Computed values

compound & symmetry & case & theory & result & lab value \\
\hline
actinium beryllium neptunium nitride AcBeNpN$_{3}$ & #11 & - & r2SCAN & hull distance 38 meV/atom; cohesive energy (E$_{coh}$) 5.71 eV atom⁻¹; density of states at the Fermi level 0.03 per eV per atom; γ$_{bare}$ 0.48 mJ/(mol K²); mass density 9.37 g/cc; formation energy with SOC -1.377 eV atom⁻¹ & - \\
Ti2VCoIr2Al2 & P-4m2 & - & r2SCAN & hull distance 0.0 meV/atom; cohesive energy (E$_{coh}$) 5.90 eV atom⁻¹; density of states at the Fermi level 0.15 per eV per atom; γ$_{bare}$ 2.72 mJ/(mol K²); mass density 9.54 g/cc; formation energy with SOC -0.872 eV atom⁻¹ & - \\
copper aluminum selenide CuAl$_{5}$Se$_{8}$ & #111 & - & r2SCAN & constant-volume heat capacity (Cv, 50 K) 99 J/(mol K); constant-volume heat capacity (Cv, 100 K) 195 J/(mol K); constant-volume heat capacity (Cv, 200 K) 284 J/(mol K); constant-volume heat capacity (Cv, 298 K) 316 J/(mol K); constant-volume heat capacity (Cv, 600 K) 340 J/(mol K); constant-volume heat capacity (Cv, 1000 K) 346 J/(mol K) & - \\
matlockite-type lead fluoroiodide (PbIF) & - & - & r2SCAN+rVV10 & constant-volume heat capacity (Cv, 50 K) 39.6 J/(mol K); constant-volume heat capacity (Cv, 100 K) 58.8 J/(mol K); constant-volume heat capacity (Cv, 200 K) 69.9 J/(mol K); constant-volume heat capacity (Cv, 298 K) 72.3 J/(mol K); constant-volume heat capacity (Cv, 600 K) 74.1 J/(mol K); constant-volume heat capacity (Cv, 1000 K) 74.7 J/(mol K) & - \\
intermetallic PdPtSn & #11 & - & r2SCAN & hull distance 41 meV/atom; cohesive energy (E$_{coh}$) 4.83 eV atom⁻¹; density of states at the Fermi level 0.27 per eV per atom; γ$_{bare}$ 1.89 mJ/(mol K²); mass density 13.28 g/cc; formation energy with SOC -0.455 eV atom⁻¹ & - \\
intermetallic ScHf$_{4}$Ti & #38 & - & PBEsol+DMFT & Sommerfeld coefficient 11.406 mJ/(mol K²) & - \\
molybdenum indium aluminum carbide Mo$_{4}$InAlC$_{2}$ & #187 & - & r2SCAN & hull distance 96 meV/atom; cohesive energy (E$_{coh}$) 5.56 eV atom⁻¹; density of states at the Fermi level 0.53 per eV per atom; γ$_{bare}$ 10.08 mJ/(mol K²); mass density 8.22 g/cc & - \\
intermetallic Hf$_{2}$ZrV$_{9}$ & #166 & - & r2SCAN & hull distance 83 meV/atom; cohesive energy (E$_{coh}$) 4.96 eV atom⁻¹; density of states at the Fermi level 1.13 per eV per atom; γ$_{bare}$ 32.0 mJ/(mol K²); mass density 7.76 g/cc; formation energy with SOC 0.077 eV atom⁻¹ & - \\
intermetallic Zr$_{7}$Pd$_{3}$ & #186 & - & r2SCAN & hull distance 55 meV/atom; cohesive energy (E$_{coh}$) 5.60 eV atom⁻¹; density of states at the Fermi level 0.97 per eV per atom; γ$_{bare}$ 22.8 mJ/(mol K²); mass density 7.46 g/cc & Zr0.7Pd0.3 (alloy, amorphous): density 7.86 g/cm³; Zr7Pd3 (amorphous): Sommerfeld coefficient 5.7 ×10⁻⁴ k_B/K per atom (metallic glass, specific heat) \\
scandium iron carbide Sc$_{2}$Fe$_{2}$C$_{3}$ & #12 & - & r2SCAN & hull distance 106 meV/atom; cohesive energy (E$_{coh}$) 6.02 eV atom⁻¹; density of states at the Fermi level 0.33 per eV per atom; γ$_{bare}$ 5.53 mJ/(mol K²); mass density 4.88 g/cc & - \\
mercury zinc fluoride HgZnF$_{6}$ & #2 & - & r2SCAN & hull distance 73 meV/atom; cohesive energy (E$_{coh}$) 2.47 eV atom⁻¹; density of states at the Fermi level 0.17 per eV per atom; γ$_{bare}$ 3.20 mJ/(mol K²); mass density 5.53 g/cc; formation energy with SOC -1.580 eV atom⁻¹ & - \\
intermetallic ScHfCoRu & #216 & - & r2SCAN & hull distance 22 meV/atom; cohesive energy (E$_{coh}$) 5.92 eV atom⁻¹; density of states at the Fermi level 0.29 per eV per atom; γ$_{bare}$ 2.76 mJ/(mol K²); mass density 9.88 g/cc; formation energy with SOC -0.573 eV atom⁻¹ & - \\
Sr5CaMg4 & P4/mmm & - & r2SCAN & hull distance 41 meV/atom; cohesive energy (E$_{coh}$) 1.82 eV atom⁻¹; density of states at the Fermi level 0.98 per eV per atom; γ$_{bare}$ 23.0 mJ/(mol K²); mass density 2.42 g/cc & - \\
MgTi2B6 & P6/mmm & on the lattice of MgSc2B6 & PBEsol+DMFT & Sommerfeld coefficient 5.715 mJ/(mol K²) & - \\
Mg2PtIn & P4/mmm & - & r2SCAN & hull distance 80 meV/atom; cohesive energy (E$_{coh}$) 3.43 eV atom⁻¹; density of states at the Fermi level 0.26 per eV per atom; γ$_{bare}$ 2.40 mJ/(mol K²); mass density 7.88 g/cc; formation energy with SOC -0.532 eV atom⁻¹ & - \\
Nb & Fd-3m & - & r2SCAN & wavenumber of the lowest-lying optical phonon at the Brillouin zone centre (negative if imaginary) 125.3 cm^-1; average linear thermal expansion coefficient at 300 K 6.134 ×10⁻⁶ K⁻¹; Grüneisen parameter at 300 K 1.524; C$_{p}$ at 300 K 24.41 J/(mol K); S_298.15 34.00 J/(mol K) & Nb (Im-3m): Grüneisen parameter 1.59 (298 K, ultrasonic bulk modulus with handbook expansion and heat capacity), heat capacity 24.2 J/(mol K) (273 to 373 K, mean over range); Nb (bcc, Im-3m): linear thermal expansion coefficient 7 10⁻⁶/K (273 to 373 K), standard entropy 36.4 J/(mol K) (298.15 K) \\
vanadium ruthenium nitride V$_{2}$RuN & #194 & - & r2SCAN & hull distance 48 meV/atom; cohesive energy (E$_{coh}$) 5.91 eV atom⁻¹; density of states at the Fermi level 0.57 per eV per atom; γ$_{bare}$ 5.32 mJ/(mol K²); mass density 8.10 g/cc & - \\
intermetallic Cr$_{5}$Ir & #123 & - & PBEsol+DMFT & Sommerfeld coefficient 31.080 mJ/(mol K²) & - \\
intermetallic SrMg$_{2}$In & #129 & - & r2SCAN & hull distance 79 meV/atom; cohesive energy (E$_{coh}$) 2.15 eV atom⁻¹; density of states at the Fermi level 0.48 per eV per atom; γ$_{bare}$ 4.52 mJ/(mol K²); mass density 3.47 g/cc & - \\
Co$_{2}$Pt$_{2}$GeSi & #99 & - & r2SCAN & hull distance 119 meV/atom; cohesive energy (E$_{coh}$) 5.21 eV atom⁻¹; density of states at the Fermi level 0.50 per eV per atom; γ$_{bare}$ 7.08 mJ/(mol K²); mass density 12.8 g/cc; formation energy with SOC -0.290 eV atom⁻¹ & - \\
PbThMo$_{10}$Re$_{2}$Se$_{6}$S$_{10}$ & #2 & element: Th & r2SCAN, harmonic & upper-to-lower edge frequency ratio of the lowest phonon band gap (r2SCAN, 1 if no gap) 1.17; vibrational zero-point energy at the r²SCAN level 41.6 meV/atom; vibrational entropy S$_{vib}$ at 298 K (r2SCAN) 840 J/(mol K); Th phonon band center from r2SCAN 65 cm^-1; thorium mean force constant ⟨F⟩ calculated with r2SCAN 78 N/m; r2SCAN rms vibrational amplitude of Th per Cartesian direction at 0 K 0.0399 angstrom & - \\
strontium silver ruthenium oxide SrAgRu$_{2}$O$_{8}$ & #12 & - & r2SCAN & hull distance 103 meV/atom; cohesive energy (E$_{coh}$) 4.51 eV atom⁻¹; density of states at the Fermi level 0.45 per eV per atom; γ$_{bare}$ 12.8 mJ/(mol K²); mass density 4.42 g/cc & - \\
intermetallic LaSc$_{3}$Al$_{4}$ & #51 & - & r2SCAN & hull distance 72 meV/atom; cohesive energy (E$_{coh}$) 4.20 eV atom⁻¹; density of states at the Fermi level 0.58 per eV per atom; γ$_{bare}$ 10.88 mJ/(mol K²); mass density 3.70 g/cc & - \\
ε-diiron nitride (Fe2N) & #162 & - & r2SCAN & hull distance 108 meV/atom; cohesive energy (E$_{coh}$) 4.71 eV atom⁻¹; density of states at the Fermi level 0.47 per eV per atom; γ$_{bare}$ 3.33 mJ/(mol K²); mass density 6.90 g/cc & Fe2N (phase not stated): density 7.08 g/cm³ (X-ray density) \\